Computed values

RS-DDH run on InGaSe2 (space group P3m1) finished: calculated direct band gap = 1.415 eV
r²SCAN+rVV10 shifted to the HSE06 gap run on C16H18NO3P (space group P-1) finished: refractive index n for 589 nm light polarised at 38° to the c axis = 1.56, refractive index for 589 nm light polarised at an angle of 45° to the b-axis = 1.85, refractive index at 589 nm in a direction 45° from the a axis = 1.87
r²SCAN+U run on double perovskite Ba2CoMoO6 finished: cell volume per atom = 13.3 Å³/atom [experimental value: volume = 13.22 Å³/atom (diffraction)]
r²SCAN shifted to the HSE06 gap run on monoclinic MgB12C2 finished: static refractive index n(0) = 2.64, electronic part of the relative permittivity (εel) = 6.97, real part of the complex refractive index at 589 nm = 2.73, Δn(λ → ∞) = 0.105, birefringence at a wavelength of 589 nm = 0.121, Abbe coefficient = 26
GGA-PBEsol run on Li2GeSe3 (space group Cc) finished: crystallographic density Dx = 3.810 g/cm^3, mean NN distance = 2.398 Å, unit-cell parameter a = 6.830 Å, unit-cell edge length b = 12.61 Å, unit-cell parameter c = 6.722 Å, angle β between the conventional lattice vectors a and c = 103.1 deg
HSE run on ZnPbTi4N2 (space group P-6m2), Ti-site In (In_Ti) (site 2 of 2), substitution level 1/16 (remark: doubtful: it includes the strain energy of another functional's geometry) finished: substitution energy E_sub = 4.35 eV
r²SCAN run on Mg3Ga2S6 (space group R3) finished: elastic constant C11 = 66.9 GPa, elastic constant C12 = 28.3 GPa, elastic constant C13 = 26.8 GPa, elastic constant C33 = 85.5 GPa, elastic constant C44 = 19.3 GPa, elastic constant C14 = -0.2 GPa
r²SCAN run on YZn11 (space group I41/amd) finished: worst-axis resistivity scaling figure of merit ρ0 × λ = 25.0 ×10⁻¹⁶ Ω m²
r²SCAN run on Pt2Au2IrO5 (space group C2/m) finished: net magnetic moment μ = 0.01 μ_B/atom
PBE0 run on rock salt magnesium monoxide, B-Ti pair (B_Mg–Ti_Mg) (remark: B_Mg–Ti_Mg(-2) has rearranged away from the named sites; the host may rearrange around B_Mg–Ti_Mg(-2); some electrons of B_Mg–Ti_Mg(-2) may be the host's own; B_Mg–Ti_Mg can rearrange into a lower defect; some electrons of B_Mg(-2) may be the host's own) finished: E_bind (energy released on pairing) for B_Mg⁻² + Ti_Mg⁰ -> (B_Mg–Ti_Mg)⁻² = 1.27 eV
HSE run on In2SnPb (space group I-4m2), uniaxial strain ∥ [010]: +2% finished: min. optical phonon freq. at Γ (imag. as negative) = 56.83 cm⁻¹
GGA-PBEsol run on MgCd2S2Te (space group P3m1), under 1.5 GPa pressure finished: cell volume per atom = 26.3 Å³/atom